According to SCAN+rVV10, CaAgAs [P-6m2, hexagonal] has an atomic volume of 22.5 Å^3/atom. Measurements on CaAgAs (P-62m) find a volume of 21.32 Å³/atom (diffraction).
According to r2SCAN meta-GGA, Mg<sub>5</sub>MnPt<sub>6</sub> [Immm, orthorhombic] has an atomic volume of 15.4 Å^3/atom.
According to BEEF-vdW, Zn<sub>2</sub>HgAsI<sub>3</sub> [Pm, monoclinic] has an atomic volume of 37.6 Å^3/atom.
At the r2SCAN meta-GGA level, Fe<sub>2</sub>PdAg [R-3m, rhombohedral] shows an atomic volume of 14.2 Å^3/atom.
According to PET-OMat-S (machine-learned potential), Ti<sub>3</sub>Mo<sub>2</sub>Ni [P4/mmm, tetragonal] has an atomic volume of 15.1 Å^3/atom.
According to r2SCAN+rVV10, Lu<sub>6</sub>WO<sub>12</sub> [R-3, rhombohedral] has an atomic volume of 12.8 Å^3/atom.
At the r2SCAN meta-GGA level, Zr<sub>5</sub>Ge<sub>2</sub>As<sub>2</sub> [Cmce, orthorhombic] shows an atomic volume of 19.5 Å^3/atom.
According to r2SCAN meta-GGA, La<sub>2</sub>Pt<sub>3</sub>P [Fmmm, orthorhombic] has an atomic volume of 22.1 Å^3/atom.
At the PET-OMat-S (machine-learned potential) level, α-VIr (ε_[010] = -2.4%, uniaxial) shows an atomic volume of 13.8 Å^3/atom. As measured, unstrained VIr (Cmmm) has a volume of 13.67 Å³/atom (diffraction).
At the DFT (PBEsol) level, SrHg2Sn2 [P21/m] shows an atomic volume of 27.7 Å^3/atom.
According to DFT-LDA, δ′-NbN (under an applied pressure of 5 GPa) has an atomic volume of 10.1 Å^3/atom. In the lab, NbN (P63/mmc) at ambient pressure shows a volume of 10.55 Å³/atom (diffraction).
At the r2SCAN+U level, Rb2NaNpO4 [P2/m] shows an atomic volume of 17.2 Å^3/atom.
According to DFT (PBEsol), TaAl [P6<sub>3</sub>/mmc, hexagonal] has an atomic volume of 16.9 Å^3/atom.
According to PET-OMAD-S (machine-learned potential), HfMoSi [P-62m, hexagonal] has an atomic volume of 16.1 Å^3/atom.
At the r2SCANh level, La<sub>3</sub>Ga<sub>5</sub>O<sub>12</sub> [Ia-3d, cubic] shows an atomic volume of 12.6 Å^3/atom.
At the r2SCAN meta-GGA level, K<sub>3</sub>InC<sub>12</sub>O<sub>12</sub>F<sub>18</sub> [P-3, trigonal] shows an atomic volume of 14.2 Å^3/atom.
According to DFT (PBEsol), Sc4Ag2MgAl [R-3m] (+1.5% uniaxial strain along [11-20]) has an atomic volume of 20.2 Å^3/atom.
At the r2SCAN meta-GGA level, MnZr<sub>3</sub>N<sub>5</sub> [C2/m, monoclinic] shows an atomic volume of 11.5 Å^3/atom.
At the r2SCAN meta-GGA level, HfZrTaNb5S12 [P1] shows an atomic volume of 21.4 Å^3/atom.
At the HISS level, Mg<sub>3</sub>Zn<sub>3</sub>S<sub>4</sub>Te<sub>2</sub> [P3m1, trigonal] shows an atomic volume of 24.1 Å^3/atom.
At the r2SCAN meta-GGA level, Hf<sub>3</sub>O<sub>4</sub> [P2<sub>1</sub>, monoclinic] shows an atomic volume of 12.9 Å^3/atom.
According to r2SCAN meta-GGA, CsHgGaTe<sub>3</sub> [C2/c, monoclinic] has an atomic volume of 39.0 Å^3/atom.
At the MS1 level, Hf2VC2 [R-3m] shows an atomic volume of 13.1 Å^3/atom.
At the r2SCAN+rVV10 level, Rb<sub>2</sub>Cd<sub>2</sub>PdCl<sub>8</sub> [C2/m, monoclinic] shows an atomic volume of 25.7 Å^3/atom.
At the PET-MAD-S 1.6 (machine-learned potential) level, TiN (biaxial ε<sub>∥</sub> = +0.5%, (001) plane) shows an atomic volume of 9.6 Å^3/atom. When unstrained TiN (Fm-3m) is measured, the volume is 9.49 Å³/atom (diffraction).
According to DFT (PBEsol), ZrSn<sub>6</sub> [Fm-3m, cubic] has an atomic volume of 26.1 Å^3/atom.
At the PET-OMat-S (machine-learned potential) level, TaCo<sub>4</sub>Cu [F-43m, cubic] shows an atomic volume of 12.0 Å^3/atom.
According to r2SCAN+rVV10, KTl<sub>3</sub>Ce<sub>2</sub>Se<sub>6</sub> [C2/m, monoclinic] has an atomic volume of 30.6 Å^3/atom.
According to BEEF-vdW, VTe<sub>2</sub> [P6<sub>3</sub>mc, hexagonal] (biaxial ε<sub>∥</sub> = +0.75%, (0001) plane) (remark: doubtful) has an atomic volume of 27.8 Å^3/atom. Measurements on unstrained VTe2 (C2/m) find a volume of 24.47 Å³/atom (diffraction).
At the r2SCAN meta-GGA level, AgZn2InTe4 [I-42m] shows an atomic volume of 31.2 Å^3/atom.
According to LAK, cubic LaH<sub>2</sub> has an atomic volume of 15.7 Å^3/atom. In the lab, LaH2 (Fm-3m) shows a volume of 15.17 Å³/atom (diffraction).
At the r2SCAN+D3(BJ)-ATM level, ZnS [R3m, rhombohedral] shows an atomic volume of 19.4 Å^3/atom. In the lab, ZnS (4-layer polytype, P63mc) shows a volume of 19.81 Å³/atom (diffraction).